Simulation summary

alpha-CaF2 | revPBE+D3 | cell volume per atom 13.9 Å³ per atom [experiment: volume 13.59 Å³/atom (diffraction)]
Nb9WO25 (C2, #5), (10-1)-oriented surface, top layer a half-occupied layer of O, then NbO | r²SCAN+U | mean tensile surface stress (τ_11 + τ_22)/2 1.9 N/m
Zr4CN3 (I4/mmm, #139) | PBEsol | formation energy per atom -1.71 eV/atom
Cu3MnCr8Se16 (R3m, #160) | r2SCAN | elastic shear modulus 28.4 GPa | modulus of elasticity 76.0 GPa | Poisson coefficient 0.34 | density 5.61 g/cm3 | bulk modulus (K) 78.1 GPa | A^U 0.02
Al2O3 (C2/c, #15), (001)-oriented surface, 11.6 Å thick | PBEsol | E_surf 1.50 J m⁻² [experiment: Al2O3 (phase not stated): mean surface energy 0.905 J/m² (face)]
MgAg6Al (P-6m2) | r2SCAN | Al quadrupolar coupling constant C_Q (absolute value) 0.201 MHz | highest ν_NQR(Al) 0.060 MHz
Pt3P2S8 (P-3m1, #164) | r²SCAN+rVV10 | energy offset between the first and second valence bands 0.00 eV
VFeNiSi (F-43m) | r2SCAN | cell volume per atom 11.4 Å³ per atom